{"formula": "beta-FeB", "sg": "Pnma", "case": "(210) surface", "xc": "r²SCAN", "work function [eV]": 5.03, "measured": "FeB (Pnma): work function 3.6 eV"}
{"formula": "(31-1)-oriented monoclinic Zr4Ga2S surface", "sg": "C2/m", "xc": "r²SCAN", "work function [eV]": 4.00}
{"formula": "(10-10)-oriented hexagonal nickel polonide surface", "sg": "P6_3/mmc", "case": "thickness t = 10.8 Å", "xc": "r²SCAN", "work function [eV]": 4.37}
{"formula": "(103)-oriented tetragonal CaZn2Si2 surface", "sg": "I4/mmm", "xc": "r2SCAN+rVV10", "work function [eV]": 4.14}
{"formula": "(010)-oriented triclinic Rb2PtGe2 surface", "sg": "P-1", "xc": "r2SCAN+rVV10", "work function [eV]": 1.61}
{"formula": "Pd3Ag4", "sg": "R-3m", "case": "(0001) surface", "xc": "r²SCAN", "work function [eV]": 4.54}
{"formula": "(20-1)-oriented monoclinic GST surface", "sg": "Cm", "case": "a half-occupied layer of Te termination above Sb", "xc": "r2SCAN+rVV10", "work function [eV]": 4.59, "measured": "Ge2Sb2Te5 (metastable rock salt, Fm-3m): work function 5.1 eV (film, (111) face, laser photoemission)"}
{"formula": "CaCo2BP", "sg": "I4mm", "case": "(100) surface, 3.6 Å film", "xc": "HSE", "work function [eV]": 3.28}